Formula & Space group & System & Method & Result & experiment \\
\hline
UCsBr$_{5}$ & C2/c & - & r²SCAN+U & calculated smallest direct gap 1.91 eV; calculated band-gap energy (incl. SOC) 1.70 eV & - \\
ordered AlSb$_{0.5}$As$_{0.5}$ & I$\bar{4}$2d & - & HSE06 & calculated smallest direct gap 1.83 eV; calculated band-gap energy (incl. SOC) 1.68 eV & - \\
Ga$_{2}$Na$_{2}$GeS$_{6}$ & Fdd2 & r2SCAN-optimized structure & an optimally tuned hybrid with spin-orbit coupling & calculated smallest direct gap 4.73 eV & band gap = 3.1 eV \\
TiP$_{2}$O$_{7}$ & P2$_{1}$/c & - & HSE06 & calculated smallest direct gap 4.64 eV; calculated band-gap energy (incl. SOC) 4.63 eV & - \\
Rb2NaTiCl6 & Immm & - & HSE06 & calculated smallest direct gap 2.56 eV & - \\
Sr2MnTe2F2 & P-4m2 & - & HSE06 & calculated smallest direct gap 2.93 eV; calculated band-gap energy (incl. SOC) 2.57 eV & - \\
CuZn2AlSe4 & I-42m & - & r²SCANh & calculated smallest direct gap 2.19 eV; calculated band-gap energy (incl. SOC) 2.14 eV; density 5.03 g/cm3; decomposition energy ΔE$_{d}$ (compound minus competing phases) 0 meV/atom & - \\
CdZnI4 & I41cd & - & HSE06 & calculated smallest direct gap 3.50 eV & - \\
NaBa2Fe2N3 & C2/c & - & HSE06 & calculated smallest direct gap 1.57 eV & - \\
NbVO4 & Pbcn & - & HSE06 & calculated smallest direct gap 1.93 eV; density 5.38 g/cm3; decomposition energy ΔE$_{d}$ (compound minus competing phases) 54 meV/atom & - \\
AlB$_{3}$N$_{4}$ & P$\bar{4}$3m & - & HSE06 & calculated smallest direct gap 4.95 eV; density 3.47 g/cm3; decomposition energy ΔE$_{d}$ (compound minus competing phases) 351 meV/atom & - \\
WLaN$_{3}$ & R3c & - & r²SCANh & calculated smallest direct gap 2.31 eV; calculated band-gap energy (incl. SOC) 1.99 eV; density 9.38 g/cm3; decomposition energy ΔE$_{d}$ (compound minus competing phases) -86 meV/atom & smallest direct gap = 2.2 eV (powder), band gap = 1.2 eV (powder) \\
Na4NiSeO6 & C2 & - & HSE06 & calculated smallest direct gap 3.33 eV & - \\
NbCu$_{2}$EuSr$_{2}$O$_{8}$ & I4/mcm & - & HSE06 & calculated smallest direct gap 2.65 eV & - \\
rocksalt BaS & Fm$\bar{3}$m & structure from r2SCAN with the rVV10 vdW correction & G0W0 from HSE06 & calculated smallest direct gap 4.23 eV & smallest direct gap = 3.94 eV (NaCl type, single crystal, 2 K, direct gap at X point) \\
TiSc$_{2}$Cs$_{2}$S$_{6}$ & C2/m & - & HSE06 & calculated smallest direct gap 2.29 eV; calculated band-gap energy (incl. SOC) 1.94 eV & - \\
CdCrO3 & P-1 & - & HSE06 & calculated smallest direct gap 2.09 eV & - \\
ScGdRb$_{2}$S$_{4}$ & P$\bar{3}$m1 & - & r²SCAN+rVV10 & calculated smallest direct gap 2.35 eV & - \\
OsLi$_{8}$O$_{6}$ & P$\bar{1}$ & - & HSE06 & calculated smallest direct gap 2.07 eV & - \\
GeSi$_{2}$As & P$\bar{3}$m1 & - & HSE06 & calculated smallest direct gap 1.07 eV & - \\
PbCa$_{2}$NaCl$_{8}$ & P2/m & - & r²SCAN+rVV10 & calculated smallest direct gap 0.36 eV; calculated band-gap energy (incl. SOC) 0.29 eV & - \\
rocksalt SrO & - & r2SCAN-optimized structure & G0W0 from PBE & calculated smallest direct gap 5.51 eV & smallest direct gap = 5.79 eV (NaCl structure, 2 K, at X) \\
BiLiO$_{3}$ & Pccn & - & r²SCAN0 & calculated smallest direct gap 2.86 eV; calculated band-gap energy (incl. SOC) 2.90 eV; density 7.73 g/cm3; decomposition energy ΔE$_{d}$ (compound minus competing phases) 9 meV/atom & optical gap = 1.8 eV (diffuse reflectance), optical gap = 1.7 eV (diffuse reflectance) \\
Bi$_{2}$Rb$_{4}$O$_{5}$ & Cm & - & r2SCAN & calculated smallest direct gap 3.39 eV; calculated band-gap energy (incl. SOC) 3.25 eV & - \\
Zr$_{3}$Ba$_{4}$O$_{10}$ & I4/mmm & - & HSE06 & calculated smallest direct gap 4.90 eV & - \\
NaMgF3 & Cmcm & - & HSE06 & calculated smallest direct gap 9.26 eV; calculated band-gap energy (incl. SOC) 9.25 eV & - \\
K$_{2}$RbSbF$_{6}$ & R3 & - & HSE06 & calculated smallest direct gap 5.90 eV; calculated band-gap energy (incl. SOC) 5.86 eV; calculated direct gap E$_{g}$,dir with spin-orbit coupling included 5.86 eV & - \\
AsSe$_{2}$ & C2 & - & HSE06 & calculated smallest direct gap 1.89 eV; calculated band-gap energy (incl. SOC) 1.74 eV & - \\
In$_{2}$La$_{2}$BaS$_{7}$ & Pbam & - & revPBE & calculated smallest direct gap 1.42 eV & - \\
Bi$_{2}$OSF$_{2}$ & Pmc2$_{1}$ & - & HSE06 & calculated smallest direct gap 3.38 eV; calculated band-gap energy (incl. SOC) 2.83 eV; calculated direct gap E$_{g}$,dir with spin-orbit coupling included 2.89 eV & - \\
CaLiOCl & P6$_{3}$mc & - & HSE06 & calculated smallest direct gap 6.02 eV; calculated band-gap energy (incl. SOC) 5.73 eV & - \\
ordered Mg$_{0.5}$Hg$_{0.5}$S & Pmc2$_{1}$ & - & r2SCAN & calculated smallest direct gap 1.63 eV; calculated band-gap energy (incl. SOC) 1.62 eV & - \\